First-principles data

compound; symmetry; case; functional; remark; result; experiment
LiY4N4; I4/mmm, #139; -; DFT-r2SCAN; -; "mass density 5.10 g cm⁻³; formation energy with respect to competing phases 83 meV atom⁻¹; cohesive energy Ec 5.79 eV/atom; density of states at the Fermi energy 0.09 per eV per atom"; -
C14H9I; Pnma, #62; -; r2SCAN+D3(BJ); -; d_max from H to its first coordination shell 1.084 angstrom; -
Al2GeS; I-42d, #122; -; HSE06+SOC; -; electrical conductivity per relaxation time σ/τ of the undoped material at 900 K 0.00024 ×10¹⁸ per Ω m s; -
Rb3Mg2SnF9; P-3m1, #164; -; DFT-r2SCAN; -; ΔHf -3.20 eV/atom; -
TlNiRuCl6; P312, #149; -; r2SCAN+U+rVV10 shifted to the HSE06 gap; -; "zero-frequency electronic refractive index 2.02; high-frequency dielectric constant ε∞ 4.07; n at 589 nm 2.30; zero-frequency electronic birefringence Δn(0) 0.054; birefringence at 589 nm 0.170; lowest photon energy with direct absorption coefficient α_dir ≥ 1 μm⁻¹ 2.06 eV"; -
Si2CGe; Fmm2, #42; -0.8% axial strain in the [001] direction; DFT-r2SCAN; without LO-TO splitting; ω_max(Γ) 697 cm-1; -
YV2Ru3; P4/mmm, #123; at 12 gigapascals; DFT-PBEsol; -; volume per atom 14.3 Å3/atom; -
Sc3Ru3AlGe2; P-62m, #189; -; DFT-r2SCAN; -; "electric field gradient Vzz at Ge 10.5 ×10²¹ V/m²; EFG asymmetry (Ge) 0.00; magnitude of CQ(Ge) 50.0 MHz; highest pure quadrupole resonance frequency of germanium 8.33 MHz"; -
Cs2LiWF6; Fm-3m, #225; -; PET-MAD-S 1.6 (machine-learned potential); -; ΔHf -2.62 eV/atom; -
AgNiCo4S8; F-43m, #216; -; DFT-r2SCAN; -; "electric field gradient Vzz at Co -1.56 ×10²¹ V/m²; EFG asymmetry (Co) 0.01; magnitude of CQ(Co) 15.9 MHz; highest pure quadrupole resonance frequency of cobalt 3.40 MHz"; -
Ag3Fe(CN)6; P-31m; -; r2SCAN shifted to the HSE06 gap; -; "calculated onset–gap separation (E_onset − E_gap) 0.05 eV; lowest photon energy with direct absorption coefficient α_dir ≥ 10 μm⁻¹ 3.89 eV; direct absorption coefficient at 589 nm 0.00 per μm; limiting efficiency of a 0.5-micrometre-thick solar cell based on the direct absorption spectrum 11.6 %"; -
CaDyReH6; F-43m, #216; -; DFT-r2SCAN; 4f levels left out; "E_hull 0.0 meV atom⁻¹; mass density 7.17 g cm⁻³; spin-orbit-corrected formation energy per atom -0.635 eV/atom"; -
CaPbTl2Se2Br2; R3m, #160; -; rev-vdW-DF2; -; effective mass of electrons 0.53 mₑ; -
NaLiPuBr6; P-31c; -; r2SCAN+rVV10; -; magnetization M 0.44 μB/atom; -
C3H10Mn2N2Se2; Cmc2_1, #36; -; r2SCAN+rVV10; -; "N 2p PDOS per atom integrated over occupied states 4.0; normalized first moment of the occupied N 2p projected density of states about the VBM -6.19 eV; H 1s PDOS per atom integrated over occupied states 0.6; normalized first moment of the occupied H 1s projected density of states about the VBM -6.36 eV; Mn 3d PDOS per atom integrated over occupied states 5.3; normalized first moment of the occupied Mn 3d projected density of states about the VBM -2.15 eV"; -
C10H9N3; P-1, #2; at 1.5 gigapascals; r2SCAN+D3(BJ); -; volume per atom 8.8 Å3/atom; C10H9N3 (P-1) at ambient pressure: volume = 10.40 Å³/atom (200 K, diffraction)
SrMg3TiN4; I4_1/a, #88; Mg-site vacancy, 16f site at (0.02, 0.41, 0.56); DFT-HSE06; -; "(-1/-2) defect level above the top of the valence band 0.99 eV; (-1/-2) defect level below the bottom of the conduction band 2.60 eV"; -
Sc2Ni4GaSi3; P-4m2, #115; -; DFT-r2SCAN; -; "interband ε2 at 0.5 eV 61; interband ε2 at 0.75 eV 40; interband ε2 at 1 eV 29; interband ε2 at 1.25 eV 17; interband ε2 at 1.5 eV 12; interband ε2 at 2 eV 10"; -
matlockite-type LaOCl(001)/NiAl(110) interface; -; -; r2SCAN+rVV10; this method failed a lab check: a work of adhesion's change between two substrates; "separation work 0.29 J m-2; adhesion energy Wad (capped at twice the metal's surface energy) 0.29 J m-2; contact angle θ 149 °"; -
Y6Sb2AsTe3; C2/m; -; r2SCAN+rVV10; -; density of electronic states at εF 0.34 per eV per atom; -
NiScON; P4/mmm, #123; -; DFT-r2SCAN; -; "E_hull 252 meV atom⁻¹; cohesive energy Ec 5.80 eV/atom; mass density 5.43 g cm⁻³"; -
Zr2V3Ge4; P21/c; -; DFT-r2SCAN; -; "magnetization 0.042 T; spin polarization at the Fermi level 16 %"; -
BaZn2O3; Immm, #71; Li in an interstitial position; a hydrogen-like model (on r2SCAN's band mass); a hydrogen-like estimate; "donor ionization energy ΔED from the conduction band edge 0.01 eV; trap depth of the deepest defect level, relative to the nearest band edge 0.01 eV"; -
ZrTi2Fe9; R-3m, #166; -; DFT-r2SCAN; -; "plasma frequency 3.12 eV; r.m.s. Fermi speed 3.68 ×10⁵ m/s; ρλ 19.5 ×10⁻¹⁶ Ω m²; minimum plasma energy ħω_p 2.85 eV; largest principal plasma frequency 3.25 eV; product of bulk resistivity and mean free path (ρ0λ) along the optimal axis 17.9 ×10⁻¹⁶ Ω m²"; -
Pd5Ag2Sb; I4/mmm, #139; -; DFT-r2SCAN; -; "reflectivity at 450 nm 57 %; reflectivity at 550 nm 60 %; reflectivity at 633 nm 63 %; reflectivity at 650 nm 64 %"; -
MnNiGe; P-62m, #189; -; DFT-r2SCAN; -; "Ni–Ge nearest-neighbor distance 2.35 angstrom; Mn–Ge nearest-neighbor distance 2.59 angstrom"; -
K4PbU3O12; Im-3m, #229; -; DFT-r2SCAN; -; "mean net atomic charge of K from Bader analysis 0.87 e; mean net atomic charge of Pb from Bader analysis 1.49 e; mean net atomic charge of U from Bader analysis 2.98 e; mean net atomic charge of O from Bader analysis -1.16 e"; -
RbHClF; Ima2; -; DFT-HSE06; -; calculated band gap Eg 6.41 eV; -
Ba6TeS5; C2/m, #12; -; r2SCAN+rVV10; -; "mean Bader basin volume V_Bader of Ba 28.2 Å^3; mean Bader basin volume V_Bader of Te 50.5 Å^3; mean Bader basin volume V_Bader of S 38.4 Å^3"; -
BaZnPF; P4/nmm, #129; -; r2SCAN+SOC; The undoped crystal's own electrons and holes change the coefficient by 10 μV/K or more up to 10¹⁸ per cm³ at 600 K and up to 10¹⁹ at 900 K, and the second set's often at heavier doping and lower temperature too. Those values hang on the gap, and on giving electrons and holes the same relaxation time. r2SCAN usually makes a gap too narrow. HSE06 gives these bands a gap of 1.19 eV; "intrinsic Seebeck coefficient along the a axis at 600 K -256 μV K⁻¹; intrinsic Seebeck coefficient along the a axis at 900 K -163 μV K⁻¹; Seebeck tensor component Scc at 600 K without doping -626 μV K⁻¹; Seebeck tensor component Scc at 900 K without doping -411 μV K⁻¹"; -
CsSi3O6(OH); P2_12_12_1, #19; -; DFT-HSE06; -; "calculated smallest direct gap 6.67 eV; calculated band-gap energy (incl. SOC) 6.64 eV"; -
Zr2Rh; Cmcm; -; DFT-r2SCAN; -; "CIE 1976 lightness 82; CIELAB a* 0.00; colour coordinate b* 9; CIELAB chroma C* 9"; -